Calculated properties

rhombohedral barium titanate by N12 => calculated largest E$_g$ near the Fermi energy 2.373 eV, calculated occupied-unoccupied gap 2.373 eV [experiment: BaTiO3 (perovskite): band gap 3.2 eV (approximate, undoped)]
SrMgC$_2$O$_6$ (R-3) by DSH => calculated largest E$_g$ near the Fermi energy 10.02 eV, calculated occupied-unoccupied gap 10.02 eV
Mg$_2$Cd$_4$Se$_5$Te (P3m1), point defect Be$_{\mathrm{Mg}}$ (next to 3 Se and 1 Te), substitution level 1/8 by PBE0 => calculated largest E$_g$ near the Fermi energy 1.797 eV, calculated occupied-unoccupied gap 1.797 eV
Ga3AlTeSe3 (P3m1) by DD-r2SCANH => calculated largest E$_g$ near the Fermi energy 1.680 eV, calculated occupied-unoccupied gap 1.680 eV
thallium(III) selenide (P-1), point defect S$_{\mathrm{Se}}$ (site 2 of 2), substitution level 1/18 by HSE06 => calculated largest E$_g$ near the Fermi energy 1.074 eV, calculated occupied-unoccupied gap 1.074 eV
SrInGeH (P3m1) by r2SCAN+D3(BJ)-ATM => calculated largest E$_g$ near the Fermi energy 0.809 eV, calculated occupied-unoccupied gap 0.809 eV
copper selenophosphate (Pmn2$_1$), point defect Si$_{\mathrm{P}}$, substitution level 1/4 by r²SCAN => calculated largest E$_g$ near the Fermi energy 0.445 eV, calculated occupied-unoccupied gap 0.000 eV [experiment: undoped Cu3PSe4 (Pmn21): band gap 1.35 eV (optical band gap)]
LiF$_2$H (P6$_3$/mmc) by ωB97X => calculated largest E$_g$ near the Fermi energy 15.47 eV, calculated occupied-unoccupied gap 15.47 eV
Na$_3$Ca$_2$TaO$_6$ (Fddd), point defect V$_{\mathrm{Ca}}^{0}$, calculated in a cell of 24 atoms by r2SCAN+rVV10 => calculated largest E$_g$ near the Fermi energy 3.820 eV, calculated occupied-unoccupied gap 0.359 eV
TiN$_3$Cl$_3$ (P-1), point defect V$_{\mathrm{Ti}}^{0}$, calculated in a cell of 28 atoms by HSE06+D3(BJ) => calculated largest E$_g$ near the Fermi energy 1.676 eV, calculated occupied-unoccupied gap 1.052 eV, cell spin magnetic moment 2 μB, highest spin moment of any atom 0.445 μB
Mg3Cd5Te8 (Pm) by DD-PBE0 => calculated largest E$_g$ near the Fermi energy 1.921 eV, calculated occupied-unoccupied gap 1.921 eV
delafossite LaCuO$_2$, point defect Ta$_{\mathrm{La}}$, substitution level 1/8 by LDA => calculated largest E$_g$ near the Fermi energy 1.709 eV, calculated occupied-unoccupied gap 0.000 eV
Sr$_2$Sc$_2$O$_5$ (C2/m), point defect V$_{\mathrm{O}}^{0}$ (3-fold site), calculated in a cell of 36 atoms by HSE06 => calculated largest E$_g$ near the Fermi energy 2.950 eV, calculated occupied-unoccupied gap 2.063 eV
Ru2Ge3 (P-4c2) by WC => calculated largest E$_g$ near the Fermi energy 0.338 eV, calculated occupied-unoccupied gap 0.338 eV [experiment: band gap 0.34 eV (tetragonal (high-temperature), high-temperature phase, from resistivity, resistivity vs temperature)]
ordered Mg$_{0.25}$Cd$_{0.5}$Zn$_{0.25}$Se (P3m1) by HISS => calculated largest E$_g$ near the Fermi energy 2.336 eV, calculated occupied-unoccupied gap 2.336 eV
YInSe$_3$ (R-3), point defect V$_{\mathrm{In}}^{0}$, calculated in a cell of 30 atoms by r²SCAN => calculated largest E$_g$ near the Fermi energy 1.184 eV, calculated occupied-unoccupied gap 0.000 eV
Na2MnGeO4 (Pc), Fe substituting for Mn, 1 in 4 by DD-r2SCANH (remark: doubtful) => calculated largest E$_g$ near the Fermi energy 3.114 eV
Mg3ZnO4 (Imm2), Ga substituting for Zn, 1 in 4 by HSE06 => calculated largest E$_g$ near the Fermi energy 3.525 eV, calculated occupied-unoccupied gap 0.000 eV
Ba5Nb4O15 (P-3m1), Ru substituting for Nb (6-fold site), 1 in 4 by HSE06 (remark: doubtful) => calculated largest E$_g$ near the Fermi energy 2.399 eV [experiment: undoped Ba5Nb4O15 (P-3m1): band gap 3.59 eV (powder, UV-vis diffuse reflectance)]
LiGeSe$_2$ (P-1), point defect S$_{\mathrm{Se}}$ (site 3 of 6), substitution level 1/24 by HSE06 => calculated largest E$_g$ near the Fermi energy 2.115 eV, calculated occupied-unoccupied gap 2.115 eV [experiment: undoped LiGeSe2 (P-1): band gap 2.08 eV (UV-visible-NIR diffuse reflectance)]
KZn4P3 (R-3m), Se substituting for P (6-fold site), 1 in 12 by HSE06 => calculated largest E$_g$ near the Fermi energy 0.862 eV, calculated occupied-unoccupied gap 0.000 eV
CuInBrI3 (P1) by HSE06 => calculated largest E$_g$ near the Fermi energy 2.820 eV, calculated occupied-unoccupied gap 2.820 eV
Ba$_2$Ag$_2$S$_2$Se (P-1), point defect Te$_{\mathrm{S}}$, substitution level 1/10 by PBEsol => calculated largest E$_g$ near the Fermi energy 1.043 eV, calculated occupied-unoccupied gap 1.043 eV
Cd$_7$Se$_3$Te$_4$ (R3m), point defect As$_{\mathrm{Se}}$ (site 1 of 3), substitution level 1/9 by r²SCAN (remark: doubtful: the moment doesn't fit the electron count, so bands are partly filled on this k-mesh) => calculated largest E$_g$ near the Fermi energy 0.658 eV, calculated occupied-unoccupied gap 0.000 eV